First-principles data

With r2SCAN, we obtain for Mn$_{2}$Ga$_{2}$Si (space group P$\bar{3}$m1) a quadrupole coupling size (Ga) of 33.5 MHz, a highest NQR line (Ga) of 16.8 MHz, a field gradient Vzz (Si) of 8.30 ×10²¹ V/m² and a field gradient's asymmetry (Si) of 0.00.
Calculations on La2YAl3 (space group Cmmm) with r2SCAN yield a wavelength (dip in reflectance) of 540 nm and a reflectance (dip in reflectance) of 58 %.
With r2SCAN, we obtain for Y$_{3}$ScIr$_{4}$ (space group P4/mmm) a calculated band gap of 0.00 eV.
Calculations on CdF6MnTl2 (space group Fm-3m) with HSE06 yield a calculated band gap of 3.41 eV.
With r2SCAN, we obtain for LiAuAs2 (space group C2/m) a volume of 21.2 Å³/atom.
With r2SCAN, we obtain for MgHfPt$_{2}$Sb$_{2}$ (space group I$\bar{4}$2d) a bulk modulus of 123 GPa.
Calculations on Pr$_{3}$InO (space group Pm$\bar{3}$m) with r²SCAN+rVV10 yield a volume of 25.0 Å³/atom. In experiments on it, the volume is 24.73 Å³/atom (120 K, diffraction).
Calculations on La$_{4}$MnOSe$_{6}$ (space group P6$_{3}$mc) (at 300 kelvin) with r2SCAN yield a lattice thermal conductivity within one 100 nm grain (a) of 0.49 W/(m K), a lattice thermal conductivity within one 100 nm grain (b) of 0.49 W/(m K) and a lattice thermal conductivity within one 100 nm grain (c) of 0.58 W/(m K).
Calculations on MnGaAlO$_{4}$ (space group Cmcm) (at 600 kelvin) with r²SCAN+U yield a cubic forces at classical thermal displacements percent of harmonic of 23, a four phonon percent of heat carrying phonons scattering of 11 and a tunnelling percent of conductivity of 8.
Calculations on Cs$_{2}$Au$_{2}$VTe$_{4}$ (space group C222) with r²SCAN+rVV10 yield a plasma frequency of 1.08 eV, a rms Fermi velocity of 2.24 ×10⁵ m/s, a resistivity times mean free path of 98.6 ×10⁻¹⁶ Ω m², a lowest plasma frequency of 0.40 eV, a highest plasma frequency of 1.33 eV and a resistivity times mean free path along best axis of 66.1 ×10⁻¹⁶ Ω m².
Calculations on CoRh5S8 (space group F-43m) with r²SCAN shifted to the HSE06 gap yield a direct absorption at 589 nm of 61 per μm and an efficiency of an ideal solar cell 0.5 μm thick by direct absorption of 20.7 %.
With HSE06, we obtain for Na$_{2}$FeOsO$_{6}$ (space group C2/m) a calculated band gap of 0.00 eV.
With HSE06, we obtain for O on Te's site in InGa2Te3 (space group C2/m) (site 4i at 0.47 0 0.68) (remark: further charges may be stable) a transition level above valence band (0/-2) of 1.54 eV and a transition level below conduction band (0/-2) of 0.07 eV.
Calculations on Ca$_{6}$Mg$_{5}$Zn (space group Cmmm) with r2SCAN yield a resistivity times mean free path along worst axis of 13.9 ×10⁻¹⁶ Ω m².
Calculations on CuTi$_{2}$O$_{5}$ (space group C2/c) with r²SCAN+U yield a calculated least direct gap of 2.01 eV.
Calculations on hole carriers in SrGe$_{4}$O$_{9}$ (space group P321) with r²SCAN+SOC (remark: The holes are so heavy that they may hop rather than move in bands, which the calculation assumes) yield a Seebeck coefficient at 900 K (doping 1e+18 per cm³) of 858 μV/K, a Seebeck coefficient at 900 K (doping 1e+19 per cm³) of 659 μV/K, a Seebeck coefficient at 900 K (doping 1e+20 per cm³) of 461 μV/K and a Seebeck coefficient at 900 K (doping 1e+21 per cm³) of 261 μV/K.